Computed values

- Ti₂AlC MAX phase, +1.5% biaxial strain in the (0001) plane: r2SCAN basal-plane ρe-ph at 300 K 8.986 μΩ-cm, phonon-limited resistivity along the c axis at 300 K 33.66 μΩ-cm, electron-phonon mass enhancement parameter λ 0.167, conduction-electron mean free path at 300 K 14.84 nm; vs observed: unstrained Ti2AlC (P63/mmc): resistivity = 22.6 μΩ cm (298 K, electrical conductivity)
- CsK2P (Fm-3m): PBEsol (remark: without LO-TO splitting) ω_max(Γ) 124 1/cm
- NiRu (R-3m), on the lattice of NiCu: r2SCAN ρ × λ (directional average) 4.407 10⁻¹⁶ Ω m², (ρλ)_ab 4.256 10⁻¹⁶ Ω m², ρ × λ parallel to the c axis 4.745 10⁻¹⁶ Ω m²
- beta-copper monoiodide (#164): a calculation of effective masses (r²SCAN on HSE06+D3's structure, without spin-orbit coupling) hole effective mass in the lightest direction 1.96 m_e, hole effective mass in the heaviest direction 2.33 m_e, energy separation between the highest and second-highest valence bands at the VBM k-point 0.00 eV, smallest splitting between the lowest and next conduction bands near the conduction band minimum 1.07 eV, smallest energy separation to the next band among states near the valence band maximum 0.00 eV; vs observed: CuI (γ, F-43m): hole mass = 1.4 m_e
- Co5Ru3P4 (Pm): r2SCAN calculated density 8.78 g/cc, cohesive energy 5.14 eV/atom, density of states at the Fermi energy 0.463 per eV per atom
- Na₂BaSnS₄ (#121): r²SCAN+rVV10 volume per atom 26 Å3/atom
- LiNb2Te4 (P-3m1): r²SCAN+D4 calculated density 6.76 g/cc, density of states at the Fermi energy 0.555 per eV per atom
- trigonal trimagnesium diantimonide, at 2 GPa: PET-OMAD-S (machine-learned potential) (remark: without LO-TO splitting) ω_max(Γ) 254 1/cm
- ordered In₀.₅Ga₀.₅N (#115), +2% biaxial strain in the (110) plane: PBEsol lattice strain perpendicular to the (110) planes -2.526 %
- ordered Cs₀.₂₅Rb₀.₇₅Au (#221): PBE calculated density 5.21 g/cc, formation energy with respect to competing phases 14 meV atom⁻¹, cohesive energy 2.17 eV/atom
- BaZnSbH (#156): r²SCAN with independent particles and r²SCAN's gap, where absorption reaches 1 per μm (remark: by direct transitions alone, 0.27 eV above the indirect gap) photon energy at which the absorption coefficient reaches 1 μm⁻¹ 1.62 eV
- La₂AsTe (#166): PBE calculated density 6.26 g/cc, cohesive energy 5.10 eV/atom, density of states at the Fermi energy 0.48 per eV per atom
- Ti₃AsSe₃ (#176): r2SCAN highest magnetic moment on any atom 0.51 μB, magnetization 0.07 T, absolute spin polarisation at the Fermi level 22 %, energy change from FM to the most stable non-FM ordering 6 meV per magnetic atom
- KZnAsO₄ (#9): r2SCAN ion-clamped dielectric constant (r²SCAN) 2.77
- NiAuF6 (R-3): HSE06 ΔHf -1.4 eV/atom
- Cu₄Mn₇O₁₆ (#20): r2SCAN (remark: the magnetic order is undecided) highest magnetic moment on any atom 2.78 μB, magnetization 0.89 T
- BaZn₂Sn₂ (#129): r2SCAN calculated energy band gap 0.0 eV
- molybdenum(IV) selenide, nanosheet, two layers, parallel, Se over a hollow: LDA bilayer binding energy 0.218 J m-2
- Y₂O₂(O₂) (#164): r²SCAN+rVV10 volume per atom 14 Å3/atom; vs observed: Y2O2(O2) (P21/c): volume = 17.16 Å³/atom (diffraction)
- TlBa2TaO6 (I4/m): r2SCAN calculated density 8.39 g/cc, formation energy with respect to competing phases -38 meV atom⁻¹, cohesive energy 5.77 eV/atom
- hcp Mg (P63/mmc): PBEsol calculated density 1.795 g/cc, mean nearest-neighbour distance 3.167 Å, avg. distance from Mg to its 12 NNs 3.168 Å; vs observed: density = 1.738 g/cm³ (near STP)
- ZrTiSe4 (P2/m), sheet, 1 layer: PBE+D3(BJ) cleaving energy 0.5 J m-2
- Cs₂KAu₃Bi₂ (#166): r²SCAN+rVV10 calculated density 7.91 g/cc, cohesive energy 2.81 eV/atom
- Er₂AlGe₂ (#127): PBEsol, quasi-harmonic to first order direction-averaged linear CTE at 300 K from PBEsol 14.5 ppm/°C, mean linear CTE (300–1000 K, PBEsol) 15.3 ppm/°C, thermodynamic Gruneisen parameter γth from PBEsol at T = 300 K 1.87, (∂P/∂T)_V at 300 K from PBEsol 3.72 MPa/K
- LiPd₂AlO₆ (#12): r²SCAN+rVV10 shear modulus 49 GPa, Young's modulus 122 GPa
- TiMo3 (P4/mmm): PBEsol lowest zone-center optical phonon frequency (negative if imaginary) 187.3 1/cm, basal-plane ρe-ph at 300 K 6.966 μΩ-cm, phonon-limited resistivity along the c axis at 300 K 6.753 μΩ-cm, electron-phonon mass enhancement parameter λ 0.376, conduction-electron mean free path at 300 K 10.05 nm
- WO3 (P212121): HSE06 calculated energy band gap 3.2 eV; vs observed: WO3 (monoclinic): band gap = 2.6 eV (approximate value)
- potassium chlorate(V) (#160): PBE ΔHf -0.7 eV/atom; vs observed: KClO3 (P21/m): formation enthalpy = -397.7 kJ/mol (298.15 K, National Bureau of Standards evaluation of thermochemical measurements)
- Mg(CN)₂ (#215): r2SCAN calculated density 1.07 g/cc, formation energy with respect to competing phases 458 meV atom⁻¹, cohesive energy 5.45 eV/atom
- Be₅BCN₃ (#187): HSE06 magnetic moment per atom 0.0 μB per atom
- ordered In₀.₅Ga₀.₅Se (#8), nanosheet, 1 layer: SevenNet-0+D3(BJ) (machine-learned potential) cleaving energy 0.3 J m-2
- cubic columbium carbide, +1.6% biaxial strain in the (001) plane, other dimensions held: PBEsol (ρλ)_ab 7.266 10⁻¹⁶ Ω m², ρ × λ parallel to the c axis 7.257 10⁻¹⁶ Ω m², energy relative to the unstrained structure 13.63 meV atom⁻¹, half-trace of the in-plane stress tensor (compression negative) 11.85 GPa